Computed values

Pb3ZrF10 in Cmcm by HSE06 -> theoretical band gap 6.1 eV
trigonal Al2 Ni1 Pd3 Zr2 in P3m1 by r²SCAN -> theoretical band gap 0.0 eV
rhombohedral C12H30IN6NaO6 in R-3 by HSE06 -> theoretical band gap 5.0 eV
monoclinic Ag2 F8 Ge1 Sr1 in P2/m by HSE06 -> theoretical band gap 3.7 eV
tetragonal Cu1 F1 Se1 Sr1 in P4/nmm, using the SrCuSF cell parameters by revTPSS -> theoretical band gap 1.7 eV; vs observed: Cu1 F1 Se1 Sr1 (P4/nmm): optical gap 2.8 eV (at an unstated temperature, by optical transmission, on a film)
orthorhombic Bi1 Ca3 P1 in Pmmn by HSE06 -> theoretical band gap 1.2 eV
tetragonal Au2 Ba1 Ga1 Mg1 in I-4m2 by r²SCAN -> theoretical band gap 0.0 eV
KTlW2O8 in C2/c by r²SCAN -> theoretical band gap 2.6 eV
SmRh4B4 in P42/nmc by r²SCAN (remark: 4f levels left out) -> theoretical band gap 0.0 eV; vs observed: band gap 0 eV (a metal, no gap)
monoclinic S2 Sb1 in C2/m by HSE06 -> theoretical band gap 1.7 eV
rock-salt uranium(II) oxide by HSE06 -> theoretical band gap 0.0 eV
rhombohedral Hf1 Nb1 S6 Sn1 in R3 by r2SCAN+rVV10 -> theoretical band gap 0.0 eV
cubic Ca3 Ge3 O12 Rh2 in Ia-3d by HSE06 -> theoretical band gap 3.7 eV
trigonal Be5 Cd1 S4 Te2 in P3m1 by HSE06 -> theoretical band gap 2.1 eV
orthorhombic ordered Rb0.5Na0.5CeS2 in Imma by HSE06 -> theoretical band gap 2.5 eV
tetragonal Ag3 Ir1 Y4(110) in P4/mmm, film 7.4 angstroms in thickness by HSE06 -> theoretical band gap 0.0 eV
monoclinic Br6 Hg1 K2 Tl2 in C2/m by HSE06 -> theoretical band gap 2.8 eV
triclinic Cr1 Cu1 Mn2 O6 in P1 by HSE06 -> theoretical band gap 1.2 eV
monoclinic Co2 Nb2 Ti3 in C2/m by r²SCAN -> theoretical band gap 0.0 eV
monoclinic Ca8 Ge15 Hg1 O40 in Cm by r2SCANh -> theoretical band gap 2.4 eV
orthorhombic MnTe2 (manganese ditelluride) in Cmce by TPSS -> theoretical band gap 0.0 eV
tetragonal ordered ZnGe0.5Si0.5Sb2 in I-4 by HSE06 -> theoretical band gap 0.7 eV
trigonal Mg1 O6 Zn5 in P-3m1, +1% uniaxial deformation along [0001], cell otherwise fixed by LDA -> theoretical band gap 1.2 eV
tetragonal Ba1 Ni1 S2 in P4/nmm by HSE06 -> theoretical band gap 0.8 eV
Nd3TaO7 in Cmcm by HSE06 (remark: 4f levels left out) -> theoretical band gap 4.9 eV
tetragonal Co1 Fe3 Pt4(110) in P4/mmm, film 5.7 angstroms in thickness by HSE06 -> theoretical band gap 0.0 eV
trigonal Al1 N3 Sc2 in P-3m1, (0001)-plane biaxial strain: -1% by GW (G0W0 from HSE06) -> theoretical band gap 1.7 eV
Au3AsTe3 in R3m, on the lattice of Tl3AsTe3 by HSEsol -> theoretical band gap 0.0 eV
tetragonal Hf1 Nb1 Ti1 Zn1 in P4mm by r²SCAN -> theoretical band gap 0.0 eV
rhombohedral Ag2 Cl6 Li1 P1 in R3, (0001)-plane biaxial strain: -1% by rev-vdW-DF2 -> theoretical band gap 2.7 eV
Bi3 Pd2 Sr2, (100)-oriented slab, approximately 11 Å thick, indexed in the ordered unit cell, with P on the outermost Bi sites by GGA-PBEsol -> theoretical band gap 0.0 eV
rhombohedral As2 Bi1 Sb1 in R3m by HSE06 -> theoretical band gap 0.0 eV